{"compound": "Sr2MnGaO5", "space_group": "Ima2", "system": "at 600 K", "method": "r2SCAN+U", "lattice thermal conductivity [W/(m K)]": 2.1, "isotopically pure lattice thermal conductivity [W/(m K)]": 2.1, "lattice thermal conductivity in 100 nm grains [W/(m K)]": 1.8, "lattice thermal diffusivity [mm²/s]": 0.72, "isochoric heat capacity [MJ/(m³ K)]": 2.92, "heat capacity weighted anharmonic linewidth percent of frequency": 6.3}
{"compound": "Bi2Ba2O2Te3", "space_group": "C2/m", "system": "600 K", "method": "r2SCAN+rVV10", "lattice thermal conductivity (a) [W/(m K)]": 0.49, "lattice thermal conductivity (b) [W/(m K)]": 1.2, "lattice thermal conductivity (c) [W/(m K)]": 0.57}
{"compound": "KFeSe2", "space_group": "C2/c", "system": "at 300 K", "method": "r2SCAN+rVV10", "lattice thermal conductivity (a) [W/(m K)]": 0.96, "lattice thermal conductivity (b) [W/(m K)]": 0.60, "lattice thermal conductivity (c) [W/(m K)]": 2.2}
{"compound": "VO2 (vanadium(IV) oxide)", "space_group": "I4/m", "system": "300 K", "observed": "VO2 (P21/c): thermal conductivity = 3.5 W/(m K) (polycrystal, 99% dense, 295 K, laser flash)", "method": "r2SCAN+U", "lattice thermal conductivity (a) [W/(m K)]": 8.8, "lattice thermal conductivity (b) [W/(m K)]": 8.8, "lattice thermal conductivity (c) [W/(m K)]": 20}